Computed values

NaLiAg$_{6}$ [C2/m, No. 12]
functional: PBEsol
D(E) averaged from about 0.4 eV below to about 0.4 eV above E$_{F}$: 0.276 states/eV per atom

RuOsAl$_{2}$ [P4/mmm, No. 123]
functional: PBEsol
D(E) averaged from about 0.4 eV below to about 0.4 eV above E$_{F}$: 0.706 states/eV per atom
Hill shear modulus: 120.9 GPa
modulus of elasticity (Hill average): 310.2 GPa
highest Γ-point phonon frequency of the simulation cell: 373.6 1/cm
energy relative to the composition-weighted average of OsAl and RuAl in their Pm$\bar{3}$m forms: 2.280 meV per atom
Poisson's ratio from the Hill-averaged bulk and shear moduli: 0.283

HfPt$_{2}$SeTe$_{5}$ [P3m1, No. 156], Bi$_{Te}$ (site 4 of 5), 1-in-20 replacement
functional: PBE+D3(BJ)
D(E) averaged from about 0.4 eV below to about 0.4 eV above E$_{F}$: 0.326 states/eV per atom

beta-Fe2PO5 [I41/amd], at 10 GPa
functional: LAK
D(E) averaged from about 0.4 eV below to about 0.4 eV above E$_{F}$: 0.134 states/eV per atom
maximum atom-resolved spin moment: 3.918 Bohr magnetons
observed: Fe2PO5 (Pnma) at ambient pressure: ordered moment 4.22 μB (for Fe, the larger of two iron sites, at 12.1 K)

Al$_{2}$PN [P$\bar{4}$m2, No. 115]
functional: LDA
D(E) averaged from about 0.4 eV below to about 0.4 eV above E$_{F}$: 0.145 states/eV per atom
Hill shear modulus: 60.85 GPa
modulus of elasticity (Hill average): 157.8 GPa
highest Γ-point phonon frequency of the simulation cell: 546.2 1/cm
energy relative to the composition-weighted average of AlP and AlN in their F$\bar{4}$3m forms: 283.7 meV per atom
Poisson's ratio from the Hill-averaged bulk and shear moduli: 0.297

BaMn2As2 [I4/mmm], Si substituting for As, 1 in 10
functional: PBEsol
remark: not the ground state
D(E) averaged from about 0.4 eV below to about 0.4 eV above E$_{F}$: 0.741 states/eV per atom
spin polarization ratio near the Fermi energy: -19.12 %
net spin magnetisation per cell: 20.37 Bohr magnetons
maximum atom-resolved spin moment: 2.122 Bohr magnetons

ζ′-Au$_{5}$Sn, neutral Vac$_{Au}$ (next to 10 Au and 2 Sn), 24-atom supercell
functional: LDA
remark: doubtful
D(E) averaged from about 0.4 eV below to about 0.4 eV above E$_{F}$: 0.314 states/eV per atom

HfZrC$_{2}$ [P4/mmm, No. 123]
functional: rev-vdW-DF2
D(E) averaged from about 0.4 eV below to about 0.4 eV above E$_{F}$: 0.147 states/eV per atom

Zr2Nb3Si2N3 [Cm]
functional: LDA
D(E) averaged from about 0.4 eV below to about 0.4 eV above E$_{F}$: 0.464 states/eV per atom

HfNbC$_{2}$ [P4/mmm, No. 123], Zr$_{Hf}$, 1-in-8 replacement
functional: PBEsol
D(E) averaged from about 0.4 eV below to about 0.4 eV above E$_{F}$: 0.280 states/eV per atom

rock-salt titanium(III) nitride [Fm$\bar{3}$m, No. 225]
functional: LDA
D(E) averaged from about 0.4 eV below to about 0.4 eV above E$_{F}$: 0.384 states/eV per atom

Hf$_{2}$ZrB$_{6}$ [R$\bar{3}$m, No. 166]
functional: r2SCAN
D(E) averaged from about 0.4 eV below to about 0.4 eV above E$_{F}$: 0.086 states/eV per atom

Ta$_{3}$Ge$_{2}$Si$_{4}$ [C222, No. 21]
functional: PBEsol
D(E) averaged from about 0.4 eV below to about 0.4 eV above E$_{F}$: 0.306 states/eV per atom

D03 Ta$_{3}$W
functional: LDA
D(E) averaged from about 0.4 eV below to about 0.4 eV above E$_{F}$: 1.012 states/eV per atom
alloy formation energy referenced to the Im$\bar{3}$m phases of tungsten and tantalum: -51.51 meV per atom

Hf$_{3}$NbC$_{4}$ [Pm$\bar{3}$m, No. 221]
functional: LDA
D(E) averaged from about 0.4 eV below to about 0.4 eV above E$_{F}$: 0.215 states/eV per atom
Hill shear modulus: 212.0 GPa
modulus of elasticity (Hill average): 509.7 GPa
highest Γ-point phonon frequency of the simulation cell: 605.0 1/cm
Poisson's ratio from the Hill-averaged bulk and shear moduli: 0.202
longitudinal sound velocity v$_{l}$ (polycrystalline): 6.868 km/s

Be$_{4}$ReGa [F$\bar{4}$3m, No. 216]
functional: PBEsol
D(E) averaged from about 0.4 eV below to about 0.4 eV above E$_{F}$: 0.480 states/eV per atom

Zr$_{4}$CN$_{3}$ [P2/m, No. 10]
functional: revTPSS
D(E) averaged from about 0.4 eV below to about 0.4 eV above E$_{F}$: 0.280 states/eV per atom

IrNiCuAl$_{3}$ [P4mm, No. 99]
functional: PBE
D(E) averaged from about 0.4 eV below to about 0.4 eV above E$_{F}$: 0.267 states/eV per atom

vanadium metal [Im$\bar{3}$m, No. 229]
functional: WC
D(E) averaged from about 0.4 eV below to about 0.4 eV above E$_{F}$: 1.575 states/eV per atom

Ti2SiGe [Pmmm]
functional: PBE
D(E) averaged from about 0.4 eV below to about 0.4 eV above E$_{F}$: 0.660 states/eV per atom

Ti$_{4}$Nb$_{3}$Al$_{9}$ [P4/mmm, No. 123]
functional: LAK
D(E) averaged from about 0.4 eV below to about 0.4 eV above E$_{F}$: 0.547 states/eV per atom

PtPb3P2 [P1]
functional: BLYP
D(E) averaged from about 0.4 eV below to about 0.4 eV above E$_{F}$: 0.368 states/eV per atom

BaReO$_{3}$ [Pm$\bar{3}$m, No. 221]
functional: WC
D(E) averaged from about 0.4 eV below to about 0.4 eV above E$_{F}$: 0.568 states/eV per atom

Ti$_{3}$CN$_{2}$ [P$\bar{3}$m1, No. 164], S$_{N}$, 1-in-8 replacement
functional: PBE
D(E) averaged from about 0.4 eV below to about 0.4 eV above E$_{F}$: 0.384 states/eV per atom

IrPt [P$\bar{3}$m1, No. 164], superlattice with a 2 + 2 repeat
functional: rev-vdW-DF2
D(E) averaged from about 0.4 eV below to about 0.4 eV above E$_{F}$: 1.369 states/eV per atom

Al$_{3}$V$_{3}$C$_{4}$O$_{4}$ [Pm, No. 6], neutral Va$_{C}$ (site 2 of 4), 28-atom supercell
functional: optB88-vdW
remark: doubtful: the average over energy may be far from the value at the Fermi level itself, and can even change the other way
D(E) averaged from about 0.4 eV below to about 0.4 eV above E$_{F}$: 0.356 states/eV per atom

CsCl-type ZrOs, Co$_{Os}$, doped with 25% cobalt
functional: PBE
D(E) averaged from about 0.4 eV below to about 0.4 eV above E$_{F}$: 0.423 states/eV per atom
spin polarization ratio near the Fermi energy: 26.03 %
net spin magnetisation per cell: 1.042 Bohr magnetons
maximum atom-resolved spin moment: 1.216 Bohr magnetons

VCr [Pm$\bar{3}$m, No. 221]
functional: PBEsol
D(E) averaged from about 0.4 eV below to about 0.4 eV above E$_{F}$: 0.888 states/eV per atom
highest Γ-point phonon frequency of the simulation cell: 323.9 1/cm

InAl3C3 [P-6m2], neutral C vacancy (4-fold site), 28-atom cell
functional: PBEsol
D(E) averaged from about 0.4 eV below to about 0.4 eV above E$_{F}$: 0.191 states/eV per atom

Ta3NbC4 [P-6m2], O substituting for C (next to 5 Ta), 1 in 16
functional: rSCAN
D(E) averaged from about 0.4 eV below to about 0.4 eV above E$_{F}$: 0.419 states/eV per atom

Hf$_{3}$TiC$_{4}$ [Pm$\bar{3}$m, No. 221]
functional: r2SCAN
D(E) averaged from about 0.4 eV below to about 0.4 eV above E$_{F}$: 0.127 states/eV per atom

HfMoN$_{2}$ [P3m1, No. 156]
functional: r2SCAN
D(E) averaged from about 0.4 eV below to about 0.4 eV above E$_{F}$: 0.517 states/eV per atom